Calculated properties

We ran HSE06 (on a learned potential's structures, which DFT didn't relax again where its forces were small, with any size correction from that potential's own relaxations, and in HSE06's lattice) on GeV2O6 (space group P42/mnm) (ion: O, by: vacancy, directions: 1) (remark: here with no correction for the supercell's size) and found that its V_O hopping barrier E$_{mig}$ for the easiest percolating pathway at the HSE06 level is 1.20 eV. When Cu5Al5SiO12 (space group Pm) is calculated with r2SCAN+U+rVV10, the net magnetization is 0.0 μ_B/atom. When Mg2Ni2In3 (space group C2/m) is calculated with DFT-r2SCAN, the elastic constant C$_{44}$ is 47.2 GPa, the elastic constant C$_{55}$ is 35.0 GPa, the elastic constant C$_{66}$ is 21.8 GPa, the elastic constant C$_{15}$ is -3.9 GPa, the elastic constant C$_{25}$ is 3.0 GPa and the elastic constant C$_{35}$ is 21.5 GPa. We ran DFT-HSE06 on SrAs$_3$ (space group C2/m, No. 12) and found that its calculated electronic band gap is 0.0 eV. When Na3LiZr2S6 (space group C2/m) is calculated with DFT-r2SCAN, the effective electron mass in the b direction is 0.58 mₑ, the electron effective mass along a direction 13° from [101] is 0.66 mₑ and the electron effective mass along a direction 10° from [10$\bar{1}$] is 1.5 mₑ. We ran DFT-HSE06 on ordered Ga$_{0.5}$Al$_{0.5}$Cl$_2$ (space group Pnna, No. 52) and found that its calculated electronic band gap is 5.4 eV. We ran r2SCAN with HSE06 band edges on aluminum substituting for beryllium (Al$_\text{Be}$) in Cu$_2$BeSiSe$_4$ (space group I$\bar{4}$2m, No. 121) (at the chemical potential limit most favorable to the defect) and found that its formation energy in the +1 charge state with the Fermi level at the valence band maximum is -0.03 eV, its formation energy in the 0 charge state with the Fermi level at the valence band maximum is 1.62 eV and its formation energy in the -1 charge state with the Fermi level at the valence band maximum is 3.42 eV. When the 121Sb Mössbauer spectrum of RuSbO4 (space group I41md) is calculated with DFT-r2SCAN, the Sb isomer shift δ (vs. InSb) is 5.92 mm/s, the electric quadrupole interaction parameter eQV_zz for antimony is 2.72 mm/s, the electric field gradient V$_{zz}$ at Sb is -6.21 ×10²¹ V/m² and the EFG asymmetry parameter η at the Sb site is 0.02. We ran r2SCAN+rVV10 on C$_{15}$H$_{12}$BF$_4$N$_3$O (space group P$\bar{1}$, No. 2) and found that its electron DOS mass m$_{de}$ is 6.8 mₑ, its N$_C$ (300 K) is 4.5e+20 cm^-3, its gap to the next-higher conduction band is 0.04 eV, its hole effective mass is 12 mₑ, its m*$_{DOS}$,h is 8.6 mₑ and its N$_v$ at room temperature is 6.3e+20 cm^-3. We ran DFT-r2SCAN on CaZnSnN2 (space group P4/nmm) and found that its mean atomic volume is 18 Å³ per atom. We ran r2SCAN+rVV10 on CaLa2Bi3 (space group Immm) and found that its elastic constant C$_{11}$ is 65.3 GPa, its elastic constant C$_{12}$ is 18.1 GPa, its elastic constant C$_{13}$ is 52.7 GPa, its elastic constant C$_{22}$ is 103 GPa, its elastic constant C$_{23}$ is 20.7 GPa and its elastic constant C$_{33}$ is 59.8 GPa. We ran DFT-r2SCAN on BaPbF$_6$ (space group R$\bar{3}$m, No. 166) and found that its volumetric mass density is 6.003 g cm⁻³, its ⟨d$_{NN}$⟩ is 2.163 Å, its a is 7.609 Å, its c-axis length is 7.589 Å and its average distance from the Pb site to its 6 nearest neighbors is 2.073 Å. Experimentally, it has a = 7.45, c = 7.53 Å (diffraction). When Cu$_5$Zn$_3$ (space group Cmmm, No. 65) is calculated with DFT-r2SCAN, the mean atomic volume is 12 Å³ per atom. When Ca$_2$ScHfBi$_4$ (space group P2/m, No. 10) is calculated with r2SCAN+rVV10, the occupied Bi 6p band center relative to the Fermi level is -1.85 eV. When a (110)-oriented HoMgSn surface (space group I4/mmm, No. 139) (terminated by half a plane of Mg, with HoSn beneath) is calculated with DFT-r2SCAN, the half the trace of the surface stress tensor (tensile positive) is 0.6 N/m. When FeIr$_4$ (space group R$\bar{3}$m, No. 166) is calculated with BLYP, the density of states within about 0.2 eV of the Fermi energy is 1.014 states/eV per atom, the spin polarisation in the vicinity of the Fermi level is -7.56 % and the highest spin moment of any atom is 2.561 μB. We ran vdW-DF-cx on ordered W$_{0.75}$Mo$_{0.25}$Se$_2$ (space group P$\bar{6}$m2, No. 187) and found that its calculated electronic band gap is 0.9 eV. We ran r2SCAN+rVV10 on RbAgZrSeS$_2$ (space group P2$_1$/m, No. 11) and found that its closest Ag–S contact distance is 2.49 Å, its closest Zr–S contact distance is 2.60 Å, its closest Zr–Se contact distance is 2.66 Å and its closest Rb–S contact distance is 3.29 Å. When Zr$_2$PtNiGe$_2$ (space group R3m, No. 160) is calculated with DFT-PBEsol, the lowest zone-center optical phonon frequency (negative if imaginary) is 102.3 cm^-1. We ran DFT-r2SCAN on Rh$_2$Zr$_2$O$_7$ (space group Fd$\bar{3}$m, No. 227) and found that its mean atomic volume is 11 Å³ per atom. We ran r2SCAN+D3(BJ) on Sb2S3 (space group P21/c) (remark: without LO-TO splitting) and found that its highest Γ-point phonon frequency is 352 cm^-1. When Fe$_4$CoIr (space group C2/m, No. 12) is calculated with r2SCAN with spin–orbit coupling, the MCA constant is 2.41 MJ/m³, the magnetic anisotropy energy (MAE) is 0.22 meV per magnetic atom, the magnetic anisotropy field H$_K$ is 2.7 T, the magnetic hardness parameter κ is 0.77, the BH_max limit is 1026 kJ/m³ and the spin magnetization μ₀M is 2.27 T. When a sulfur vacancy defect (v$_\text{S}$) in Sr$_2$SiS$_4$ (space group P2$_1$/m, No. 11) (4f (0.01, 0.5, 0.74), growth limit minimizing the defect's ΔH$_f$) is calculated with r2SCAN with HSE06 band edges (remark: further charges may be stable; By its imaginary polar vibration the perfect crystal would distort at 0 K, and these numbers are for the undistorted form), the defect formation energy with E$_F$ halfway between the VBM and CBM is 1.51 eV. We ran r2SCAN shifted to the HSE06 gap on NASICON-type LiTi$_2$(PO$_4$)$_3$ and found that its static refractive index n(0) is 1.82, its optical permittivity ε$_{opt}$ is 3.32, its n(589 nm) is 1.87, its long-wavelength birefringence is 0.002, its optical anisotropy Δn (589 nm) is 0.005 and its Abbe number is 24. When LaGeP$_2$ (space group P$\bar{1}$, No. 2) is calculated with r2SCAN+rVV10, the volumetric mass density is 4.79 g cm⁻³, the energy above the convex hull of competing phases is 116 meV per atom, the atomisation energy per atom is 4.69 eV/atom and the density of states at the Fermi energy is 0.08 per eV per atom. We ran r2SCAN+U shifted to the HSE06 gap on Mg$_2$VO$_2$(BO$_3$) (space group Pbam, No. 55) and found that its static refractive index n(0) is 1.81, its optical permittivity ε$_{opt}$ is 3.29, its n(589 nm) is 1.86, its long-wavelength birefringence is 0.146, its optical anisotropy Δn (589 nm) is 0.212 and its Abbe number is 16. We ran r2SCAN+rVV10 on BaAg$_2$GeSe$_4$ (space group I222, No. 23) and found that its bulk modulus is 41 GPa. We ran DFT-r2SCAN on a (31$\bar{1}$)-oriented Ag$_2$Au$_3$Ga$_2$ surface (space group C2/m, No. 12) (AuGa-terminated, with Ag beneath) and found that its surface energy is 0.7 J/m^2. We ran DFT-HSE06 on PtS$_2$ (space group R$\bar{3}$m, No. 166) and found that its optical permittivity ε$_{opt}$ is 10.3, its index of refraction is 3.21, its birefringence is 1.267, its sub-bandgap reflectance is 0.276 and its electronic contribution to the polarizability is 10.8 Å³ per formula unit. When a (130)-oriented Mo$_4$CH$_2$ surface (space group Pbam, No. 55) is calculated with DFT-r2SCAN, the vacuum work function is 4.1 eV. When CsCuTiSeS$_2$ (space group P2$_1$, No. 4) is calculated with r2SCAN+rVV10, the net magnetization is 0.0 μ_B/atom. When Tl2CdGeTe4 (space group I-42m) is calculated with r2SCAN+rVV10, the energy above the ground-state hull is 0.0 meV per atom, the atomisation energy per atom is 2.84 eV/atom, the volumetric mass density is 7.24 g cm⁻³ and the E$_{form}$ (SOC) is -0.293 eV/atom.